{"formula": "P2/c InTaO4(11-1)/C2/c SrSiO3(10-1) stack", "xc": "r²SCAN+rVV10 with HSE06 band edges", "valence offset (film less substrate) [eV]": 0.41, "conduction offset (film less substrate) [eV]": -0.69}
{"formula": "Mg6Cu2Ag", "sg": "#71", "xc": "r²SCAN", "absorption of a small sphere in water (400 to 700 nm) [μm²/μm³]": 10, "absorption of a small sphere in water (700 to 1350 nm) [μm²/μm³]": 1.6}
{"formula": "LuOCl", "sg": "#166", "xc": "r²SCAN+rVV10", "formation energy [eV/atom]": -3.5, "measured": "formation enthalpy -981 kJ/mol (powder, 298 K, oxide melt drop solution calorimetry)"}
{"formula": "K3Y(AsO4)2", "sg": "#164", "xc": "r²SCAN", "electron mass (in the ab plane) [m_e]": 0.48, "electron mass (along c) [m_e]": 0.50}
{"formula": "NbVW", "sg": "#164", "xc": "r²SCAN", "remark": "without LO-TO splitting", "highest zone-center phonon frequency [cm-1]": 273}
{"formula": "Ba4Hg", "sg": "I4/m", "xc": "PET-OMat-S (machine-learned potential)", "formation energy [eV/atom]": -0.2}
{"formula": "perovskite BiInO3", "sg": "#33", "xc": "strained cells' stresses (r²SCAN)", "longitudinal modulus, as AMSET was given it [GPa]": 170}
{"formula": "SrMg6Si2", "sg": "#123", "xc": "r²SCAN", "states at the Fermi level [per eV per atom]": 0.31}
{"formula": "As2S2.625O0.375", "sg": "P21/c", "case": "random alloy", "xc": "r²SCAN+rVV10", "volume [Å³/atom]": 25}
{"formula": "Hf2PdSi2", "sg": "#71", "xc": "r²SCAN", "field gradient Vzz (Hf) [×10²¹ V/m²]": -6.47, "field gradient's asymmetry (Hf)": 0.02, "quadrupole coupling size (Hf) [MHz]": 527, "highest NQR line (Hf) [MHz]": 113, "field gradient Vzz (Pd) [×10²¹ V/m²]": -5.53, "field gradient's asymmetry (Pd)": 0.29}
{"formula": "TcSeS", "sg": "#216", "xc": "r²SCAN shifted to the HSE06 gap", "refractive index at long wavelengths": 4.08, "electronic permittivity": 16.6, "refractive index at 589 nm": 4.42, "onset of direct absorption at 1 per μm [eV]": 0.97, "computed onset above band gap [eV]": 0.35, "onset of direct absorption at 10 per μm [eV]": 1.51}
{"formula": "Hg5BeS3Se3", "sg": "#156", "xc": "PET-OMat-S (machine-learned potential)", "elastic constant C44 [GPa]": 14.05, "Poisson's ratio (Hill average)": 0.366, "longitudinal speed of sound in a polycrystal [km/s]": 3.078, "transverse speed of sound in a polycrystal [km/s]": 1.413, "elastic Debye temperature [K]": 158.9}